Computed values

compound & space group & case & theory & remark & result & experiment \\
\hline
LaHCl₂ & P6₃/mmc & - & r2SCAN+rVV10 & - & energy above hull 0.0 meV/atom; cohesive energy 4.46 eV/atom; density 3.87 g/cm³ & - \\
Ca2CuTaO6 & P21/m & - & DFT (r2SCAN) & - & volume 12 Å³/atom & - \\
calcium nickel germanide Ca₃NiGe₃ & C2/m & - & DFT (r2SCAN) & - & permittivity at 633 nm (ε1) 8.0; permittivity at 633 nm (ε2) 15 & - \\
PdSi3P4 & I-42m & - & DFT (r2SCAN) & - & largest shear thickness coupling k2 4.2 %; largest clamped film e31f 0.80 C/m²; largest harvesting figure 3.5 GPa & - \\
Bi₂S₃(100) grown on Cu₂HgGeS₄(001) & - & - & r2SCAN+rVV10 & - & work of separation 0.38 J/m²; shortest distance across 2.28 Å; interface dipole -0.47 eV & - \\
Ga4GeS4 & Pa-3 & - & DFT (r2SCAN) & - & volume 21 Å³/atom & - \\
amorphous As21In17Se56S6 & - & - & r2SCAN+rVV10 & a learned potential made the glass & density 4.83 g/cm³ & - \\
europium nickel germanide EuNiGe₂ & Cmcm & (001) face, terminated by EuNiGe₂ over EuNiGe₂ & DFT (r2SCAN) & - & outer atoms move out from slab middle (Eu) 0.07 Å; outer atoms move out from slab middle (Ni) -0.06 Å; outer atoms move out from slab middle (Ge) 0.06 Å & - \\
In7AlAs5Sb3 & Pm & Sn substituting for As (site 1 of 5), 1 in 10 & DFT (r2SCAN) & - & lattice constant a 7.598 Å; lattice constant b 4.433 Å; lattice constant c 14.75 Å; mean distance from the doped site to its 4 nearest neighbours 2.774 Å; change in volume per atom 1.388 % & - \\
NbSiAs (100) surface & P4/nmm & terminated by a half layer of NbSiAs over NbSiAs & DFT (r2SCAN) & - & work function 4.6 eV & - \\
cobalt titanium silicide CoTi₂Si₂ & C2/m & - & PET-OMat-S (machine-learned potential) & without LO-TO splitting & top optical phonon 456 cm-1 & - \\
indium gallium aluminum nitride In₂Ga₃Al₂N₇ & R3m & - & hybrid DFT (HSE06) & - & density 5.738 g/cm³; mean distance to the nearest neighbour 1.940 Å; lattice constant a 3.247 Å; lattice constant c 56.18 Å; mean distance from the N site to its 4 nearest neighbours 1.997 Å & - \\
YNi₂Al₁₀ intermetallic & Cmcm & - & DFT (r2SCAN) & - & colour CIELAB (L*) 85; colour CIELAB (a*) 0.00; colour CIELAB (b*) 2; colour CIELAB (C*) 2 & - \\
MgZn2-type BaMg₂ & - & - & DFT (r2SCAN) & - & volume 34 Å³/atom & volume = 34.16 Å³/atom (diffraction) \\
Bi₁₄O₂₀(SeO₄) & P1 & - & DFT (r2SCAN) & - & distance to the next valence band 0.01 eV & - \\
ordered NaLi₂As₀.₅Sb₀.₅ & Pmm2 & - & PET-MAD-S 1.6 (machine-learned potential) & doubtful & mean lattice thermal conductivity at 300 K 1.889 W/(m K); mean lattice thermal conductivity at 300 K with a single isotope of each element 1.899 W/(m K) & - \\
Ca₄MgGa₃ intermetallic & P4/mmm & - & DFT (r2SCAN) & - & states at the Fermi level 0.51 per eV per atom & - \\
NbP(001) on AgGaSe₂(110) & - & - & r2SCAN+rVV10 with HSE06 band edges & this method failed a lab check: a barrier's change between two metals on one substrate & electron barrier 0.490 eV; hole barrier 0.899 eV & - \\
Mg₃Ga₇ intermetallic & C2/m & - & DFT (r2SCAN) & - & mean Bader basin volume (Mg) 6.4 Å³; mean Bader basin volume (Ga) 22.9 Å³ & - \\
Mn3ZnC & Pm-3m & - & DFT (r2SCAN) & the magnetic order is undecided & size of the spin polarisation at Fermi level 13 %; lead of parallel spins over the best other order 2 meV per magnetic atom & - \\
HoRhSn intermetallic & P6̄2m & - & DFT (r2SCAN) & - & electrons per atom (filled shells, Ho 5d) 2.1; band centre from the Fermi level (filled shells, Ho 5d) -2.41 eV; electrons per atom (filled shells, Rh 4d) 8.4; band centre from the Fermi level (filled shells, Rh 4d) -2.30 eV; electrons per atom (filled shells, Sn 5s) 1.3; band centre from the Fermi level (filled shells, Sn 5s) -7.81 eV & - \\
Na₃Eu(CO₃)₃ & Ama2 & - & DFT (r2SCAN) & - & mean on site force constant (Na) 50 N/m; mean on site force constant (Eu) 215 N/m; mean on site force constant (C) 887 N/m; mean on site force constant (O) 384 N/m & - \\
strontium zinc aluminum germanide Sr₂Zn₄AlGe₃ & P4̄m2 & - & DFT (r2SCAN) & - & field gradient Vzz (Sr) 2.54 ×10²¹ V/m²; field gradient's asymmetry (Sr) 0.72; quadrupole coupling size (Sr) 18.8 MHz; highest NQR line (Sr) 2.99 MHz; field gradient Vzz (Al) -3.53 ×10²¹ V/m²; field gradient's asymmetry (Al) 0.00 & - \\
Ti₇Si₁₆TeO₄₈ & P2 & - & r2SCANh & - & calculated band gap 3.3 eV & - \\